We ran r2SCAN+rVV10 on Ca3PdSb3 (C2/m, no. 12) and found that its V/N is 26.6 A^3/atom.
When Cs3Sn2Br7 (I4/mmm, no. 139) is calculated with r2SCAN+rVV10 shifted to the HSE06 gap, the n_∞ is 2.23, the ε_∞ is 4.99, the n at 589 nm is 2.47, the optical anisotropy Δn in the long-wavelength limit is 0.268, the Δn at 589 nm is 0.236 and the E_onset (direct absorption, α = 1/μm) is 1.30 eV.
When C15H12N2O6 (P-1, no. 2) is calculated with HSE06, the computed smallest direct band-gap energy E_g,dir is 3.87 eV and the computed electronic band gap E_g with SOC included is 3.87 eV.
When LaOH (F-43m, no. 216) is calculated with SOGGA11, the formation energy is -1.88 eV/atom.
We ran r2SCAN+rVV10 on LaCuSe2 (P2/m, no. 10) (300 K) and found that its intragrain lattice thermal conductivity along a for a grain size of 100 nm is 0.99 W/m-K, its single-grain lattice thermal conductivity κ_l (b axis, 100 nm grain) is 1.7 W/m-K and its κ_L along c in a single 100 nm grain is 1.3 W/m-K.
We ran PBEsol+DMFT on rhombohedral V2O3 (-2% (11-20) biaxial strain) and found that its largest local d moment surviving at long times in the paramagnet is 1.034 Bohr magnetons, its maximum short-time (τ = 0) d-shell moment is 1.867 Bohr magnetons and its quasiparticle mass renormalization is 2.875.
We ran r2SCAN+rVV10 with HSE06 band edges on O on Cl's site in Mg2BrCl3 (R-3m) (in the growth that favours it most) and found that its defect formation energy E^f for a mid-gap Fermi level is 1.51 eV.
When Zr3C2S (P6_3/mmc, no. 194) is calculated with r2SCAN, the stiffness coefficient c11 is 356 GPa, the stiffness coefficient c12 is 96.4 GPa, the stiffness coefficient c13 is 108 GPa, the stiffness coefficient c33 is 347 GPa and the stiffness coefficient c44 is 139 GPa.
When Ba2Pd3P (Pmm2, no. 25) is calculated with r2SCAN, the imaginary part of the dielectric constant due to interband transitions at 0.5 eV is 29, the imaginary part of the dielectric constant due to interband transitions at 0.75 eV is 21, the imaginary part of the dielectric constant due to interband transitions at 1 eV is 21, the imaginary part of the dielectric constant due to interband transitions at 1.25 eV is 17, the imaginary part of the dielectric constant due to interband transitions at 1.5 eV is 11 and the imaginary part of the dielectric constant due to interband transitions at 2 eV is 11.
When MgCoZn2 (I4/mmm, no. 139) is calculated with r2SCAN, the 3d orbital population per Co atom (occupied states) is 8.1, the cobalt 3d band centre (filled states only, Fermi level at zero) is -1.92 eV, the 3d orbital population per Zn atom (occupied states) is 10 and the zinc 3d band centre (filled states only, Fermi level at zero) is -7.47 eV.
We ran r2SCAN+U on Ca2FeRhO6 (P2_1/c, no. 14) and found that its DOS(E_F) is 0.21 per eV per atom.
We ran r2SCAN on LiCu2Sn (P6_3/mmc, no. 194) and found that its color coordinate L* is 66, its colour parameter a* is 6, its CIELAB b* is -10 and its chroma in the CIE L*a*b* colour space is 12.
When a (100)-oriented MgTiO3 surface (P-1, no. 2) (thickness t = 10.0 Å) is calculated with mTASK, the surface ionization potential (IP) is 5.47 eV.
When Rb2Nb3O5Cl7 (C2/c, no. 15) is calculated with r2SCAN, the 4p orbital population per Rb atom (occupied states) is 6.0, the mean energy of the filled rubidium 4p states measured from the valence band edge is -8.39 eV, the 4d orbital population per Nb atom (occupied states) is 2.6, the mean energy of the filled niobium 4d states measured from the valence band edge is -3.26 eV, the 2p orbital population per O atom (occupied states) is 4.7 and the mean energy of the filled oxygen 2p states measured from the valence band edge is -2.52 eV.
We ran r2SCAN on CuPd7S8 (Pm, no. 6) and found that its maximum on-site magnetic moment is 0.22 Bohr magnetons, its μ_0M is 0.00 T, its abs((N_↑ − N_↓)/(N_↑ + N_↓)) at E_F is 0.00 % and its lowest energy among non-FM spin configurations, referenced to FM is -12 meV per magnetic atom.
When Mn3InI8 (R-3m, no. 166) is calculated with r2SCAN+U+rVV10, the shortest Mn–I bond length is 2.92 angstrom and the shortest In–I bond length is 3.06 angstrom.
We ran optPBE-vdW on SiGeSe4O12 (P-1, no. 2) (remark: doubtful) and found that its directionally averaged hole effective mass (harmonic mean) is 4.818 m_e.
When C7H12ClNO6 (P-1) is calculated with r2SCAN+rVV10, the hull distance is 110 meV atom⁻¹, the E_coh per atom is 4.57 eV/atom and the ρ is 1.68 g/cc.
We ran HSE06 on a complex of a S-on-P substitution and an interstitial H atom in zinc-blende InP and found that its metastable double donor level (+/2+) above E_v is 1.19 eV, its metastable double donor level (+/2+) below E_c is 0.16 eV, its metastable donor level (0/+) above E_v is 0.48 eV and its metastable donor level (0/+) below E_c is 0.87 eV.
We ran r2SCAN with HSE06 band edges on a Ca monovacancy in ilmenite-type CaSnO3 and found that its FWHM at room temperature of the luminescence from electron capture by a centre of charge -1 is 0.66 eV.
We ran HSE06 on Hg8Cd3FeTe12 (P1) and found that its computed E_gap is 0.66 eV.
When KInTe2 (I4/mcm, no. 140) is calculated with r2SCAN+rVV10, the V/N is 33.9 A^3/atom. As measured, KInTe2 (I4/mcm) has a volume of 33.78 Å³/atom (296 K, diffraction).
We ran r2SCAN on Hf4Co2In5 (P2/m) and found that its magnetic moment is 0.00 Bohr magnetons per atom.
We ran MACE-MPA-0 (machine-learned potential) on CdCoO2 (P4/mmm, no. 123) and found that its c44 is 70.24 GPa, its Poisson's ratio (Hill) is 0.310, its longitudinal sound velocity v_l (polycrystalline) is 6.080 km s⁻¹, its polycrystalline shear wave velocity is 3.191 km s⁻¹ and its Debye temperature from elastic constants is 462.6 K.
We ran r2SCAN+rVV10 on KZnAuTe2 (Cmme) and found that its computed E_gap is 1.33 eV.
We ran r2SCAN on YbNiIn4 (Cmcm) and found that its K_0 is 67 GPa.
We ran r2SCAN with HSE06 band edges on a Cd antisite on the Ge site in chalcopyrite CdGeP2 (I-42d, no. 122) (optimal growth conditions for forming the defect) and found that its charge-state 0 formation energy (E_F at the VB maximum) is 2.35 eV, its charge-state -1 formation energy (E_F at the VB maximum) is 2.41 eV and its charge-state -2 formation energy (E_F at the VB maximum) is 2.87 eV.
When a Na monovacancy in K4Na2Si6O15 (C2/c, no. 15) is calculated with DD-RSH-CAM, the donor level (0/+) above E_v is 2.10 eV, the donor level (0/+) below E_c is 6.93 eV, the acceptor level (-/0) above E_v is 2.67 eV and the acceptor level (-/0) below E_c is 6.36 eV.
We ran r2SCAN + SOC on YAg3Se3 (R-3, no. 148) (remark: The undoped crystal's own electrons and holes change the coefficient by 10 μV/K or more up to 10¹⁸ per cm³ at 900 K, and the second set's often at heavier doping and lower temperature too. Those values hang on the gap, and on giving electrons and holes the same relaxation time. r2SCAN usually makes a gap too narrow. HSE06 gives these bands a gap of 1.49 eV) and found that its thermoelectric power of the undoped crystal at 600 K with density-of-states scattering is -865 μV/K and its thermoelectric power of the undoped crystal at 900 K with density-of-states scattering is -575 μV/K.
When RbCe(SO4)2·H2O (P2_1/c, no. 14) is calculated with r2SCAN+U, the magnetic moment is 0.07 Bohr magnetons per atom.
When Li8Hg2In (R-3m, no. 166) is calculated with r2SCAN, the dip position in the reflection spectrum is 440 nm and the reflectance at the dip minimum is 32 %.
We ran r2SCAN on the (110) surface of rock-salt BaO (Fm-3m) (ending in BaO over BaO, from the bulk band edges) and found that its surface EA is 0.83 eV. In the lab, BaO (Fm-3m) shows a surface electron affinity of 1.3 eV.